Experimental results

[measured] PuB (Fm-3m, Z = 4, diffraction): conventional cell volume = 118 Å³, or 14.75 Å³ per atom
[measured] Ti3Co5B2 (P4/mbm, Z = 2, 298 K): conventional cell volume = 218.9 Å³, or 10.95 Å³ per atom
[measured] CuRh2S4 (cuprorhodisite, Fd-3m, 56 atoms per cell): conventional cell volume = 964.4 Å³, or 17.22 Å³ per atom
[measured] TmNiSb (half-Heusler (MgAgAs-type), F-43m, 12 atoms per cell): conventional cell volume = 243.1 Å³, or 20.26 Å³ per atom
[measured] KH2AsO4 (tetragonal, phase I, I-42d, Z = 4, 293 K): conventional cell volume = 416.3 Å³, or 13.01 Å³ per atom
[measured] K2Cu3P4O12F4 (P21/c, 50 atoms per cell, 120 K, diffraction): conventional cell volume = 634.5 Å³, or 12.69 Å³ per atom
[measured] BaAl2O4 (P6322, Z = 2): conventional cell volume = 207.9 Å³, or 14.85 Å³ per atom
[measured] Y2SiCO7 (P-1, Z = 2, diffraction): conventional cell volume = 248.2 Å³, or 11.28 Å³ per atom
[measured] Co2CuO4 (alloy, Fd-3m, 56 atoms per cell, powder X-ray diffraction): conventional cell volume = 539 Å³, or 9.63 Å³ per atom
[measured] SiNi2O4 (Pnma, 28 atoms per cell, diffraction): conventional cell volume = 283.1 Å³, or 10.11 Å³ per atom
[measured] ZnAg2C4S4N4 (C2/c, 60 atoms per cell, 178 K, diffraction): conventional cell volume = 1170 Å³, or 19.50 Å³ per atom
[measured] Cd3Nd (Fe3Al type (D0_3), Fm-3m, 16 atoms per cell): conventional cell volume = 370.5 Å³, or 23.15 Å³ per atom
[measured] Ag2Te (silver telluride II, cubic, Fm-3m, 12 atoms per cell): conventional cell volume = 285.5 Å³, or 23.80 Å³ per atom
[measured] MoC (hexagonal, 12-atom cell, P63/mmc, Z = 6): conventional cell volume = 114.6 Å³, or 9.55 Å³ per atom